DFT results

Calculations on hexagonal Zr5Bi3As [P6_3/mcm] with r²SCAN yield a net magnetization of 0.00 μB per atom.
With HSE, we obtain for tetragonal LiInI2 [I4/mcm] a ΔHf of -0.91 eV/atom.
With GGA-PBE, we obtain for cubic Ti6OsAs [Pm-3] a computed band gap of 0.00 eV.
Calculations on LiInSi [F-43m] with r²SCAN yield a volume of 20.2 Å3/atom.
Calculations on hexagonal CaTaN2 [P6_3/mmc] with r2SCAN, for the best-conducting or the mean polarisation yield an Epl of the lowest plasmon mode (best-conducting or average polarization) of 1.55 eV.
Calculations on tetragonal Y2SiS [I4_1/amd] with r²SCAN yield a theoretical density of 4.24 g/cm³, an energy relative to the most stable decomposition products of 17 meV per atom, a crystal binding energy relative to isolated atoms of 5.58 eV/atom and a total DOS at the Fermi energy of 0.15 per eV per atom.
Calculations on tetragonal TlPO3 [P-42_1c] with HSE yield a computed direct band gap of 4.83 eV and a computed energy gap including spin-orbit interaction of 4.48 eV.
Calculations on cubic VMoSi [F-43m] with PBE+rVV10L yield a DOS within ~0.2 eV of EF of 0.745 states/eV per atom, a Fermi-surface average of vF of 3.454 10⁵ m/s, a near-EF spin polarization of 2.75 % and a largest on-site spin moment of 1.165 Bohr magnetons.
With GGA-PBE, we obtain for body-centered cubic Nb a K0 of 171 GPa. Experimentally, it has a bulk modulus of 169 GPa (bcc).
Calculations on RuO2 [P42/mnm] with r2SCAN+D3(BJ) yield a DOS within ~0.2 eV of EF of 0.481 states/eV per atom.
Calculations on cubic MgAgIn [F-43m] with r²SCAN yield a ΔHf of -0.12 eV/atom.
With r2SCAN+U, we obtain for O3-LiCrO2 a strain ε of the best symmetry-retaining coincidence lattice with Ni(111) of 2.1 %, a minimal coincident interface area (MCIA) with Ni(111) at 2% tolerance of 68 Å², a lattice mismatch strain with Ni(111) for the best simple match that retains symmetry of 15.2 % and a misfit strain for the best simple lattice match to Ni(111) of 15.2 %.
Calculations on BaMg2F6 [P4/mmm] with r2SCAN+rVV10 yield a volume of 14.3 Å3/atom.
Calculations on orthorhombic SrCaSn [Pnma] with r2SCAN+rVV10 yield a theoretical density of 3.95 g/cm³, an energy relative to the most stable decomposition products of -36 meV per atom and a crystal binding energy relative to isolated atoms of 3.36 eV/atom.
With GGA-PBEsol, we obtain for trigonal BeZnSeTe [P3m1] a K0 of 63 GPa.
Calculations on orthorhombic Pt2Al [Pnma] with r²SCAN yield a volume of 14.6 Å3/atom.